DFT results

Within r2SCAN meta-GGA, Ir3RhFeB3 in Pmmm is found to have an E above hull of 20 meV per atom, a crystal binding energy relative to isolated atoms of 6.53 eV per atom, a N(E_F) of 0.33 per eV per atom, an unenhanced Sommerfeld coefficient γ of 6.32 mJ/(mol K²), a mass density of 14.07 g/cm³ and a formation enthalpy with spin-orbit coupling of -0.257 eV per atom.

Al9Ni3Gd in R32 was studied in r2SCAN, harmonic, where its upper-to-lower edge frequency ratio of the lowest phonon band gap (r2SCAN, 1 if no gap) equals 1.05, its vibrational zero-point energy at the r²SCAN level equals 45.9 meV per atom and its harmonic vibrational entropy at 298 K from r2SCAN equals 313 J/(mol K).

In the lab, Ga2Te3 (cubic zinc blende with disordered cation vacancies, F-43m) shows a heat capacity of 125.1 J/(mol K) (powder, 298 K, Tian-Calvet and relaxation calorimetry). Within r2SCAN+rVV10, Ga2Te3 (gallium(III) telluride) in Imm2 is found to have a Cv (T = 50 K) of 56.5 J/(mol K), a Cv (T = 100 K) of 93.0 J/(mol K), a Cv (T = 200 K) of 114.5 J/(mol K), a Cv (T = 298 K) of 120.0 J/(mol K), a Cv (T = 600 K) of 123.5 J/(mol K) and a Cv (T = 1000 K) of 124.5 J/(mol K).

Within r2SCAN meta-GGA, LaZr5 in P-6m2 is found to have an E above hull of 96 meV per atom, a crystal binding energy relative to isolated atoms of 5.30 eV per atom, a N(E_F) of 0.93 per eV per atom, an unenhanced Sommerfeld coefficient γ of 13.14 mJ/(mol K²) and a mass density of 6.56 g/cm³.